Calculated properties

Within PBEsol, NaAlSi [P4/nmm] (+2% biaxial strain in the (001) plane) is found to have a cell volume per atom of 21.1 Å3/atom. As measured, unstrained NaAlSi (P4/nmm) has a volume of 21.03 Å³/atom (diffraction).
orthorhombic sodium tantalum niobium oxide (Na3TaNb2O9) [Amm2] was studied in r2SCAN (remark: doubtful), where its harmonic mean of the directional hole effective masses equals 1.634 m₀.
cubic Li-Ag-Al compound Li2AgAl [F-43m] was studied in PBEsol, where its C44 equals 52.30 GPa, its Voigt-Reuss-Hill Poisson ratio ν_VRH equals 0.268, its longitudinal wave speed c_L in a polycrystal equals 4.864 km/s, its isotropic aggregate V_S equals 2.740 km/s and its elastic Debye temperature θ_D equals 367.4 K.
tetragonal Hf-Au-Be compound Hf2AuBe2 [P4/mbm] (element: Au) was studied in PBEsol, harmonic, where its lowest non-acoustic phonon frequency at Γ using the PBEsol functional (negative values denote imaginary modes) equals 68 cm⁻¹, its highest Γ-point phonon frequency without LO-TO splitting (PBEsol) equals 573 cm⁻¹, its minimum phonon wavenumber over wave vectors that double the unit cell (DFT-PBEsol, negative when imaginary) equals 52 cm⁻¹, its GGA-PBEsol frequency of the leading phonon instability (negative, 0 if absent) equals 0 cm⁻¹, its PBEsol highest phonon frequency ω_max equals 576 cm⁻¹ and its PBEsol mean phonon frequency ⟨ω⟩ equals 264 cm⁻¹.
Within r2SCAN, hexagonal Ba-La-Hg compound BaLaHg4 [P6/mmm] is found to have a theoretical density of 10.14 g/cm3, an energy above the lowest-energy combination of other phases of -15 meV atom⁻¹, a cohesive energy (E_coh) of 1.90 eV/atom and a D(E_F) of 0.66 per eV per atom.
AlReO2F4 [P4/mmm] (element: Re) was studied in r²SCAN+U+V (U and V by linear response), where its maximum local magnetic moment (r2SCAN+U+V) equals 0.00 μ_B.
Within a learned potential, Reuss's bound at 300 K, on a structure that the potential relaxed and DFT didn't, cubic Ho-Hg compound HoHg [Pm-3m] is found to have a MLIP-predicted bulk modulus (Reuss average) at 300 K of 73.2 GPa.
orthorhombic yttrium molybdenum carbide (YMoC2) [Pnma] was studied in r2SCAN, where its cell volume per atom equals 13.0 Å3/atom.
tetragonal copper magnesium cadmium phosphide (Cu3MgCd2P4) [P-42m] was studied in PBE+D3(BJ), where its electronic density of states near the Fermi level (within about 0.4 eV) equals 0.461 states/eV per atom.
Within a sum over the Fermi surface (r²SCAN on LDA's structure, without spin-orbit coupling), rhombohedral Zr2PCl2 [R-3m] is found to have a mean intraband plasma frequency of 4.54 eV, a minimum plasma energy ħω_p over all directions of 0.56 eV, a maximum directional plasma frequency ω_p,max of 5.55 eV, a root mean square Fermi velocity of 8.01 10⁵ m/s, a resistivity–MFP product of 19.7 10⁻¹⁶ Ω m² and a ρλ along the best axis of 13.2 10⁻¹⁶ Ω m².
tetragonal Rb2GeTe5 [I4/mcm] was studied in r²SCAN+rVV10, where its theoretical density equals 5.14 g/cm3, its energy above the lowest-energy combination of other phases equals 0 meV atom⁻¹ and its cohesive energy (E_coh) equals 2.87 eV/atom.
rhombohedral Sc2Se3 (scandium sesquiselenide) [R-3m] was studied in r2SCAN, where its cell volume per atom equals 25.0 Å3/atom.
A two-dimensional (2D) nanosheet of rhombohedral Y2GeI2 [R-3m] (3 monolayers) was studied in r²SCAN+rVV10, where its cleaving energy equals 0.22 J/m^2.
orthorhombic BaF2 (barium difluoride) [Cmc2_1] was studied in HSE06, where its calculated band gap equals 8.50 eV. Measurements on BaF2 (Fm-3m) find a band gap of 10.6 eV (probably a direct gap, at 298 K, by two-photon absorption).
Within r²SCAN+rVV10, monoclinic lithium tin oxide (Li2Sn3O7) [C2/m] is found to have a theoretical density of 5.66 g/cm3, an energy above the lowest-energy combination of other phases of 115 meV atom⁻¹ and a cohesive energy (E_coh) of 4.72 eV/atom.
Within r2SCAN, tetragonal Sr3Al2O5Cl2 [I4/mmm] (NM calculation) is found to have a cell volume per atom of 14.8 Å3/atom. Experimentally, Sr3Al2O5Cl2 (P212121) has a volume of 17.43 Å³/atom (diffraction).
MgTiSeCl3 [P3m1] (double counting: following, kelvin: 600) was studied in PBEsol+DMFT at 600 K, paramagnetic, where its E_g (DMFT, paramagnetic) equals 0.0 eV, its DMFT mass enhancement 1/Z equals 1.8, its Sommerfeld coefficient γ per formula unit from DMFT equals 22.5 mJ/(mol K²), its largest long-lived local moment along one axis in paramagnetic DMFT equals 0.7 μ_B and its largest instantaneous local magnetic moment along one axis from DMFT equals 1.55 μ_B.
Sr2YReO6 double perovskite was studied in r2SCAN, where its largest atomic magnetic moment equals 0.88 μ_B, its saturation magnetization equals 0.00 T and its energy by which FM order is favored over the best competing order equals -5 meV per magnetic atom.
Within r2SCAN, β-silver monoiodide is found to have a high-frequency dielectric constant ε_∞ of 4.59, a lowest optical phonon frequency at Γ of 18 cm⁻¹, a highest Γ-point phonon frequency including LO–TO splitting of 116 cm⁻¹ and an average polar-mode frequency ⟨ω⟩ of 97 cm⁻¹. In experiments on it, the electronic permittivity is 4.2 (β (wurtzite)).
CsCl-type CaPd [Pm-3m] was studied in phonons alone in PBEsol, at 300 K, where its electron MFP at 300 K equals 22.1 nm.
Within PBEsol, LaRh2Si2 [I4/mmm] (on the lattice of LaCu2Si2) is found to have a ρ(300 K) of 26.5 μΩ-cm.
K2MgBeP2 [Ibam] was studied in r2SCAN, where its formation enthalpy equals -0.62 eV/atom.
Within r²SCAN+U, Li2UF6 [P321] is found to have a theoretical density of 6.16 g/cm3.
Within LDA, rhombohedral PbCN2 (lead carbodiimide) [R-3m] (keeping the CaCN2 lattice) is found to have a calculated lowest direct bandgap of 1.338 eV.